According to DFT (PBEsol), ferroelectric orthorhombic ZrO2 has a unit-cell parameter a of 5.258 Å, a unit-cell edge length b of 5.054 Å, a lattice parameter c of 5.073 Å, a D_calc of 6.070 g cm⁻³, a mean nearest-neighbour (NN) spacing of 2.068 Å and a closest atom–atom distance of 2.037 Å. In experiments on it, a = 5.26, b = 5.068, c = 5.077 Å (diffraction, on the paper's own axes). In experiments on ZrO2 (baddeleyite, P21/c), the density is 5.82 g/cm³ (mineral). According to PBE0, BeCO3 in Ama2 has an average volume per atom of 10.2 Å³ per atom. At the PBE+D3(BJ) level, a 2D sheet of NbWSe4 in C2/m (1 layer) shows an energy of cleavage of 0.61 J m⁻². According to r2SCAN+rVV10, LaAuC in C2/m has an average volume per atom of 21.8 Å³ per atom. According to r2SCAN meta-GGA, Hf3W2Ge3C in P6_3/mcm has a D_calc of 13.51 g cm⁻³, a decomposition energy (negative if stable) of 0 meV/atom, a cohesive energy Ec of 6.63 eV atom⁻¹ and a DOS at the Fermi level of 0.46 per eV per atom. According to HSE06 hybrid DFT, YCrS3 in Pnma has a calculated band gap of 1.15 eV. At the a study of an altermagnet's splitting in HSE06 (with r2SCAN+rVV10's k-mesh correction) level, BaMnSb2 in Imm2 (remark: from a coarse k-mesh) shows a HSE06-calculated average altermagnetic (AM) splitting of opposite-spin bands of 0.006 eV. According to HSE06 hybrid DFT, MgFeInTe4 in P3m1 has a calculated min. direct gap of 1.15 eV. At the r2SCAN+rVV10 level, Cs2CaMgBi2 in P-4m2 shows a D_calc of 5.07 g cm⁻³ and a cohesive energy Ec of 2.56 eV atom⁻¹. At the a calculation of effective masses (r2SCAN on HSE06's structure, without spin-orbit coupling) level, orthorhombic Ca2Si in Pnma shows a depth of the highest opposite-spin valence state below the valence band maximum of 0.00 eV and a mean m* of the heavier charge carrier (r²SCAN) of 0.57 m_e. At the r2SCAN+rVV10 level, NaLiF2 in P3m1 (remark: without LO-TO splitting) shows a highest Γ-point phonon frequency of 639 1/cm. According to r2SCAN+rVV10, RbGeI3 in Pm-3m has a magnetic moment of 0.00 μ_B/atom. According to DFT (PBEsol), Mg6ZnO7 in R-3m has a hole effective mass (harmonic mean over directions) of 1.596 m_e. At the DFT (PBEsol) level, rocksalt HfN (-1.2% biaxial strain in the (110) plane) shows a ρ(300 K) of 10.5 micro-ohm cm. Measurements on unstrained HfN (Fm-3m) find a resistivity of 33 μΩ cm (295 K, handbook value). According to r2SCAN+rVV10, Bi2InTe4 in R-3m has a D_calc of 7.43 g cm⁻³, a decomposition energy (negative if stable) of 35 meV/atom, a cohesive energy Ec of 2.82 eV atom⁻¹ and a DOS at the Fermi level of 0.51 per eV per atom. According to r2SCAN meta-GGA, TlSbSe2 in C2/c has an enthalpy of formation of -0.38 eV atom⁻¹.